Simulation summary

In experiments on TaSi2 (P6222), the linear thermal expansion coefficient is 8.8 10⁻⁶/K (298 K), the bulk modulus is 192.5 GPa (295 K, resonant ultrasound spectroscopy) and the heat capacity is 15.624 cal/(mol K) (298 K).
Task: estimate the first-order quasi-harmonic phonons in HSE06 (with r²SCAN's k-mesh correction) result for C40 tantalum disilicide (TaSi2) in P6_222, no. 180.
Answer: coefficient of linear thermal expansion α_L at 300 K, averaged over directions (HSE06 hybrid functional) 6.7 ×10⁻⁶ K⁻¹, mean α_L (HSE06, 300–1000 K) 7.4 ×10⁻⁶ K⁻¹, Grüneisen γ (300 K, HSE06) 1.57, rate of pressure rise with temperature at constant volume (HSE06, 300 K) 3.95 MPa/K, K_R (300 K, HSE06) 193.5 GPa and C_p(300 K) from HSE06 66.0 J/(mol K)

In experiments on ZrSiO4 (I41/amd), the linear thermal expansion coefficient is 4 10⁻⁶/K (zircon, ceramic, mean), the Grüneisen parameter is 1.071 (zircon, 298 K), the bulk modulus is 227 GPa (zircon) and the heat capacity is 98.4 J/(mol K) (zircon, 298 K).
Task: estimate the first-order quasi-harmonic phonons in HSE06 (with r²SCAN's k-mesh correction) result for zircon-type ZrSiO4.
Answer: coefficient of linear thermal expansion α_L at 300 K, averaged over directions (HSE06 hybrid functional) 2.9 ×10⁻⁶ K⁻¹, mean α_L (HSE06, 300–1000 K) 4.0 ×10⁻⁶ K⁻¹, Grüneisen γ (300 K, HSE06) 0.76, rate of pressure rise with temperature at constant volume (HSE06, 300 K) 1.90 MPa/K, K_R (300 K, HSE06) 216.5 GPa and C_p(300 K) from HSE06 99.6 J/(mol K)

Experimentally, CuAlSe2 (I-42d) has a bulk modulus of 84 GPa (chalcopyrite).
Task: estimate the first-order quasi-harmonic phonons in HSE06 (with r²SCAN's k-mesh correction) result for chalcopyrite copper aluminum diselenide (CuAlSe2).
Answer: coefficient of linear thermal expansion α_L at 300 K, averaged over directions (HSE06 hybrid functional) 9.3 ×10⁻⁶ K⁻¹, mean α_L (HSE06, 300–1000 K) 10.0 ×10⁻⁶ K⁻¹, Grüneisen γ (300 K, HSE06) 1.06, rate of pressure rise with temperature at constant volume (HSE06, 300 K) 1.82 MPa/K, K_R (300 K, HSE06) 63.6 GPa and C_p(300 K) from HSE06 92.8 J/(mol K)

Q: What does first-order quasi-harmonic phonons in HSE06 (with r²SCAN's k-mesh correction) give for CaDyScSe4 (calcium dysprosium scandium selenide) in P2/m, no. 10?
A: The coefficient of linear thermal expansion α_L at 300 K, averaged over directions (HSE06 hybrid functional) is 11.0 ×10⁻⁶ K⁻¹, the mean α_L (HSE06, 300–1000 K) is 11.5 ×10⁻⁶ K⁻¹, the Grüneisen γ (300 K, HSE06) is 1.052, the rate of pressure rise with temperature at constant volume (HSE06, 300 K) is 1.51 MPa/K, the K_R (300 K, HSE06) is 44.7 GPa and the C_p(300 K) from HSE06 is 168.7 J/(mol K).

When AlB2 (P6/mmm) is measured, the bulk modulus is 170 GPa and the heat capacity is 43.64 J/(mol K) (AlB2 type).
Q: What does first-order quasi-harmonic phonons in HSE06 (with r²SCAN's k-mesh correction) give for AlB2 in P6/mmm?
A: The coefficient of linear thermal expansion α_L at 300 K, averaged over directions (HSE06 hybrid functional) is 9.4 ×10⁻⁶ K⁻¹, the mean α_L (HSE06, 300–1000 K) is 11.9 ×10⁻⁶ K⁻¹, the Grüneisen γ (300 K, HSE06) is 1.68, the rate of pressure rise with temperature at constant volume (HSE06, 300 K) is 5.16 MPa/K, the K_R (300 K, HSE06) is 181.0 GPa and the C_p(300 K) from HSE06 is 48.3 J/(mol K).

Task: estimate the first-order quasi-harmonic phonons in HSE06 (with r²SCAN's k-mesh correction) result for CaPt3O6 (calcium platinum oxide) in Cmmm, no. 65.
Answer: coefficient of linear thermal expansion α_L at 300 K, averaged over directions (HSE06 hybrid functional) 4.7 ×10⁻⁶ K⁻¹, mean α_L (HSE06, 300–1000 K) 6.1 ×10⁻⁶ K⁻¹, Grüneisen γ (300 K, HSE06) 1.17, rate of pressure rise with temperature at constant volume (HSE06, 300 K) 2.97 MPa/K, K_R (300 K, HSE06) 210.4 GPa and C_p(300 K) from HSE06 181 J/(mol K)

Experimentally, BaMoO4 (I41/a) has a linear thermal expansion coefficient of 8.53 10⁻⁶/K (powder, 298 to 1273 K, high-temperature X-ray diffraction), a bulk modulus of 56 GPa (scheelite, high-pressure synchrotron powder X-ray diffraction) and a heat capacity of 118.4 J/(mol K) (298.15 K, low-temperature calorimetry).
Q: What does first-order quasi-harmonic phonons in HSE06 (with r²SCAN's k-mesh correction) give for scheelite-type barium molybdate (BaMoO4) in I4_1/a, no. 88?
A: The coefficient of linear thermal expansion α_L at 300 K, averaged over directions (HSE06 hybrid functional) is 14.1 ×10⁻⁶ K⁻¹, the mean α_L (HSE06, 300–1000 K) is 14.9 ×10⁻⁶ K⁻¹, the Grüneisen γ (300 K, HSE06) is 1.29, the rate of pressure rise with temperature at constant volume (HSE06, 300 K) is 2.43 MPa/K, the K_R (300 K, HSE06) is 54.9 GPa and the C_p(300 K) from HSE06 is 117.0 J/(mol K).

Q: What does first-order quasi-harmonic phonons in HSE06 (with r²SCAN's k-mesh correction) give for Lu2O2(O2) in C2/m?
A: The coefficient of linear thermal expansion α_L at 300 K, averaged over directions (HSE06 hybrid functional) is 7.5 ×10⁻⁶ K⁻¹, the mean α_L (HSE06, 300–1000 K) is 8.7 ×10⁻⁶ K⁻¹, the Grüneisen γ (300 K, HSE06) is 1.38, the rate of pressure rise with temperature at constant volume (HSE06, 300 K) is 3.67 MPa/K, the K_R (300 K, HSE06) is 161.4 GPa and the C_p(300 K) from HSE06 is 118.8 J/(mol K).

In experiments on Ga2O3 (C2/m), the linear thermal expansion coefficient is 7 10⁻⁶/K, the bulk modulus is 202 GPa (β) and the heat capacity is 91.8 J/(mol K) (298 K).
Task: estimate the first-order quasi-harmonic phonons in HSE06 (with r²SCAN's k-mesh correction) result for β-gallium oxide (Ga2O3).
Answer: coefficient of linear thermal expansion α_L at 300 K, averaged over directions (HSE06 hybrid functional) 5.2 ×10⁻⁶ K⁻¹, mean α_L (HSE06, 300–1000 K) 6.7 ×10⁻⁶ K⁻¹, Grüneisen γ (300 K, HSE06) 0.96, rate of pressure rise with temperature at constant volume (HSE06, 300 K) 2.76 MPa/K, K_R (300 K, HSE06) 175.7 GPa and C_p(300 K) from HSE06 92.0 J/(mol K)

Q: What does first-order quasi-harmonic phonons in HSE06 (with r²SCAN's k-mesh correction) give for La3Ge6N11 in P4bm, no. 100?
A: The coefficient of linear thermal expansion α_L at 300 K, averaged over directions (HSE06 hybrid functional) is 4.4 ×10⁻⁶ K⁻¹, the mean α_L (HSE06, 300–1000 K) is 5.6 ×10⁻⁶ K⁻¹, the Grüneisen γ (300 K, HSE06) is 0.72, the rate of pressure rise with temperature at constant volume (HSE06, 300 K) is 1.52 MPa/K, the K_R (300 K, HSE06) is 114.6 GPa and the C_p(300 K) from HSE06 is 362 J/(mol K).

Task: estimate the first-order quasi-harmonic phonons in HSE06 (with r²SCAN's k-mesh correction) result for Sr3As4 (strontium arsenide) in Fdd2, no. 43.
Answer: coefficient of linear thermal expansion α_L at 300 K, averaged over directions (HSE06 hybrid functional) 16.1 ×10⁻⁶ K⁻¹, mean α_L (HSE06, 300–1000 K) 16.4 ×10⁻⁶ K⁻¹, Grüneisen γ (300 K, HSE06) 1.32, rate of pressure rise with temperature at constant volume (HSE06, 300 K) 1.84 MPa/K, K_R (300 K, HSE06) 36.1 GPa and C_p(300 K) from HSE06 172.2 J/(mol K)

Task: estimate the first-order quasi-harmonic phonons in HSE06 (with r²SCAN's k-mesh correction) result for FeSi-type osmium monosilicide (OsSi).
Answer: coefficient of linear thermal expansion α_L at 300 K, averaged over directions (HSE06 hybrid functional) 4.1 ×10⁻⁶ K⁻¹, mean α_L (HSE06, 300–1000 K) 4.5 ×10⁻⁶ K⁻¹, Grüneisen γ (300 K, HSE06) 1.12, rate of pressure rise with temperature at constant volume (HSE06, 300 K) 2.98 MPa/K, K_R (300 K, HSE06) 242.0 GPa and C_p(300 K) from HSE06 42.8 J/(mol K)

Task: estimate the first-order quasi-harmonic phonons in HSE06 (with r²SCAN's k-mesh correction) result for Zr4GaC2 in Cmcm.
Answer: coefficient of linear thermal expansion α_L at 300 K, averaged over directions (HSE06 hybrid functional) 6.3 ×10⁻⁶ K⁻¹, mean α_L (HSE06, 300–1000 K) 7.04 ×10⁻⁶ K⁻¹, Grüneisen γ (300 K, HSE06) 1.40, rate of pressure rise with temperature at constant volume (HSE06, 300 K) 3.02 MPa/K, K_R (300 K, HSE06) 158.4 GPa and C_p(300 K) from HSE06 150.5 J/(mol K)

Task: estimate the first-order quasi-harmonic phonons in HSE06 (with r²SCAN's k-mesh correction) result for ZnBeSiO4 in R3.
Answer: coefficient of linear thermal expansion α_L at 300 K, averaged over directions (HSE06 hybrid functional) 2.6 ×10⁻⁶ K⁻¹, mean α_L (HSE06, 300–1000 K) 4.6 ×10⁻⁶ K⁻¹, Grüneisen γ (300 K, HSE06) 0.51, rate of pressure rise with temperature at constant volume (HSE06, 300 K) 1.25 MPa/K, K_R (300 K, HSE06) 157.2 GPa and C_p(300 K) from HSE06 109.9 J/(mol K)

Q: What does first-order quasi-harmonic phonons in HSE06 (with r²SCAN's k-mesh correction) give for LaPd3Se4 (lanthanum palladium selenide) in Pm-3n, no. 223?
A: The coefficient of linear thermal expansion α_L at 300 K, averaged over directions (HSE06 hybrid functional) is 8.4 ×10⁻⁶ K⁻¹, the mean α_L (HSE06, 300–1000 K) is 8.7 ×10⁻⁶ K⁻¹, the Grüneisen γ (300 K, HSE06) is 1.25, the rate of pressure rise with temperature at constant volume (HSE06, 300 K) is 2.27 MPa/K, the K_R (300 K, HSE06) is 88.5 GPa and the C_p(300 K) from HSE06 is 194.4 J/(mol K).

Q: What does first-order quasi-harmonic phonons in HSE06 (with r²SCAN's k-mesh correction) give for zinc cyanamide (ZnCN2) in I-42d, no. 122?
A: The coefficient of linear thermal expansion α_L at 300 K, averaged over directions (HSE06 hybrid functional) is 1.5 ×10⁻⁶ K⁻¹, the mean α_L (HSE06, 300–1000 K) is 2.6 ×10⁻⁶ K⁻¹, the Grüneisen γ (300 K, HSE06) is 0.13, the rate of pressure rise with temperature at constant volume (HSE06, 300 K) is 0.27 MPa/K, the K_R (300 K, HSE06) is 59.6 GPa and the C_p(300 K) from HSE06 is 65.6 J/(mol K).

Q: What does first-order quasi-harmonic phonons in HSE06 (with r²SCAN's k-mesh correction) give for Mg4B6O12Te in I-43m, no. 217?
A: The coefficient of linear thermal expansion α_L at 300 K, averaged over directions (HSE06 hybrid functional) is 2.6 ×10⁻⁶ K⁻¹, the mean α_L (HSE06, 300–1000 K) is 4.7 ×10⁻⁶ K⁻¹, the Grüneisen γ (300 K, HSE06) is 0.59, the rate of pressure rise with temperature at constant volume (HSE06, 300 K) is 1.32 MPa/K, the K_R (300 K, HSE06) is 169.9 GPa and the C_p(300 K) from HSE06 is 327 J/(mol K).

In experiments on InVO4 (Cmcm), the bulk modulus is 69 GPa (powder, synchrotron X-ray diffraction in a diamond-anvil cell).
Q: What does first-order quasi-harmonic phonons in HSE06 (with r²SCAN's k-mesh correction) give for InVO4 in Cmcm?
A: The coefficient of linear thermal expansion α_L at 300 K, averaged over directions (HSE06 hybrid functional) is 5.0 ×10⁻⁶ K⁻¹, the mean α_L (HSE06, 300–1000 K) is 6.3 ×10⁻⁶ K⁻¹, the Grüneisen γ (300 K, HSE06) is 0.57, the rate of pressure rise with temperature at constant volume (HSE06, 300 K) is 1.27 MPa/K, the K_R (300 K, HSE06) is 83.3 GPa and the C_p(300 K) from HSE06 is 109.8 J/(mol K).